Compound	Space group	Functional	Remark	Result	experiment
Ti2SiS5	P-1	r²SCAN+rVV10	-	largest atomic moment 0.73 μB; magnetisation 0.00 T; lead of parallel spins over the best other order -20 meV per magnetic atom	-
CoNi	Pnma	DFT (PBEsol)	-	largest atomic moment 1.72 μB; magnetisation 1.31 T; size of the spin polarisation at Fermi level 72 %; lead of parallel spins over the best other order 101 meV per magnetic atom	Co0.5Ni0.5 (alloy, Fm-3m): saturation moment per atom = 1.14 μB; CoNi (alloy, Fm-3m): ordered moment = 1.8 μB (for Co, neutron diffuse scattering)
TiVSe4	P2/m	r²SCAN+rVV10	-	largest atomic moment 1.32 μB; magnetisation 0.11 T; size of the spin polarisation at Fermi level 59 %; lead of parallel spins over the best other order 5 meV per magnetic atom	-
GeRuO4	Cmmm	DFT (LDA)	-	largest atomic moment 0.55 μB; magnetisation 0.00 T; size of the spin polarisation at Fermi level 0.00 %; lead of parallel spins over the best other order -13 meV per magnetic atom	-
Heusler Co2ZrSn	Fm-3m	DFT (r2SCAN)	-	largest atomic moment 1.25 μB; magnetisation 0.38 T; size of the spin polarisation at Fermi level 100 %; lead of parallel spins over the best other order 119 meV per magnetic atom	saturation moment per atom = 0.45 μB (polycrystal, SQUID magnetometry)
Mn2ZnAl	P4/mmm	DFT (r2SCAN)	-	largest atomic moment 3.33 μB; magnetisation 0.00 T; size of the spin polarisation at Fermi level 0.00 %; lead of parallel spins over the best other order -31 meV per magnetic atom	-
BaYZnFeO5	P4mm	hybrid DFT (HSE06)	-	largest atomic moment 3.78 μB; magnetisation 0.00 T; lead of parallel spins over the best other order -172.4 meV per magnetic atom	-
OsSb2O7	C2/c	r²SCAN+rVV10	-	largest atomic moment 0.82 μB; magnetisation 0.00 T; lead of parallel spins over the best other order -173 meV per magnetic atom	-
Mn2Si4O11	P-1	r²SCAN+U+rVV10	-	largest atomic moment 2.97 μB; magnetisation 0.00 T; lead of parallel spins over the best other order -88 meV per magnetic atom	-
SrMn2F6	P-31m	r²SCAN+U+rVV10	the magnetic order is undecided	largest atomic moment 4.26 μB; magnetisation 0.86 T; lead of parallel spins over the best other order 0.0 meV per magnetic atom	-
vanadyl molybdate (VMoO5)	P4/n	r²SCAN+U	-	largest atomic moment 0.66 μB; magnetisation 0.00 T; lead of parallel spins over the best other order -12.9 meV per magnetic atom	ordered moment = 0.41 μB (for V, 2 K, neutron powder diffraction)
Y2Bi	I4/mmm	r²SCAN+rVV10	-	largest atomic moment 0.43 μB; magnetisation 0.16 T; size of the spin polarisation at Fermi level 7 %; lead of parallel spins over the best other order 10 meV per magnetic atom	-
MnPo	P4/nmm	r²SCANh	-	largest atomic moment 4.46 μB; magnetisation 0.00 T; lead of parallel spins over the best other order -215 meV per magnetic atom	-
Ba2Fe2SiO7	Cmm2	r²SCAN+U	-	largest atomic moment 3.71 μB; magnetisation 0.00 T; lead of parallel spins over the best other order -187 meV per magnetic atom	-
Mg8Hg7RuSe8S7Cl	Cm	r²SCAN+rVV10	-	largest atomic moment 1.78 μB; magnetisation 0.00 T; lead of parallel spins over the best other order -54 meV per magnetic atom	-
Ca16Y24ZnGe23	Amm2	DFT (r2SCAN)	the magnetic order is undecided	largest atomic moment 0.31 μB; magnetisation 0.03 T; size of the spin polarisation at Fermi level 14 %; lead of parallel spins over the best other order -6 meV per magnetic atom	-
AlO(CO3)	Ama2	r²SCAN+rVV10	-	largest atomic moment 0.68 μB; magnetisation 0.00 T; lead of parallel spins over the best other order -1 meV per magnetic atom	-
Ru2B	Pnnm	hybrid DFT (HSE06)	-	largest atomic moment 0.41 μB; magnetisation 0.33 T	-
Bi7CuV8O32	P1	DFT (r2SCAN)	the magnetic order is undecided	largest atomic moment 0.92 μB; magnetisation 0.04 T; lead of parallel spins over the best other order 0.0 meV per magnetic atom	-
Fe3Ir4	C2/m	DFT (r2SCAN)	-	largest atomic moment 3.14 μB; magnetisation 0.30 T; size of the spin polarisation at Fermi level 0.00 %; lead of parallel spins over the best other order -114 meV per magnetic atom	-
HfMn2	P63/mmc	DFT (r2SCAN)	-	largest atomic moment 3.19 μB; magnetisation 0.00 T; size of the spin polarisation at Fermi level 0.00 %; lead of parallel spins over the best other order -199 meV per magnetic atom	-
Sc6CuSn2	P-62m	r²SCAN+rVV10	-	largest atomic moment 0.48 μB; magnetisation 0.27 T; size of the spin polarisation at Fermi level 48 %; lead of parallel spins over the best other order 16 meV per magnetic atom	-
Mn2Pd	Cmcm	DFT (r2SCAN)	-	largest atomic moment 3.97 μB; magnetisation 0.00 T; size of the spin polarisation at Fermi level 0.00 %; lead of parallel spins over the best other order -235 meV per magnetic atom	-
EuZnGe	P63/mmc	DFT (r2SCAN)	-	largest atomic moment 6.82 μB; magnetisation 1.20 T; size of the spin polarisation at Fermi level 94 %; lead of parallel spins over the best other order 32 meV per magnetic atom	saturation moment per atom = 2.333 μB (hexagonal ZrBeSi-type, single crystal, in a saturating field, 1.8 K, SQUID magnetometry)
Ca3Fe2Te2O12	I41/acd	DFT (r2SCAN)	-	largest atomic moment 3.63 μB; magnetisation 0.00 T; lead of parallel spins over the best other order -18 meV per magnetic atom	-
ZrRu2O6	P63/mcm	DFT (r2SCAN)	-	largest atomic moment 1.09 μB; magnetisation 0.00 T; lead of parallel spins over the best other order -17 meV per magnetic atom	-
Ce3CoC4	P-1	DFT (r2SCAN)	the magnetic order is undecided	largest atomic moment 0.80 μB; magnetisation 0.00 T; size of the spin polarisation at Fermi level 0.00 %; lead of parallel spins over the best other order -4 meV per magnetic atom	-
BaMn3S4	Pma2	DFT (r2SCAN)	-	largest atomic moment 4.01 μB; magnetisation 0.00 T	-
Mo7MnGe8Si8	I4mm	DFT (r2SCAN)	-	largest atomic moment 1.74 μB; magnetisation 0.04 T; size of the spin polarisation at Fermi level 19 %; lead of parallel spins over the best other order 31 meV per magnetic atom	-
Y3Zn2Al3	Cmcm	DFT (r2SCAN)	-	largest atomic moment 0.14 μB; magnetisation 0.05 T; size of the spin polarisation at Fermi level 35 %	-
FeMo3O6	Iba2	r²SCAN+U	the magnetic order is undecided	largest atomic moment 3.47 μB; magnetisation 0.00 T; lead of parallel spins over the best other order -25 meV per magnetic atom	-
TiCu3Au2	P4/mmm	DFT (r2SCAN)	the magnetic order is undecided	largest atomic moment 0.75 μB	-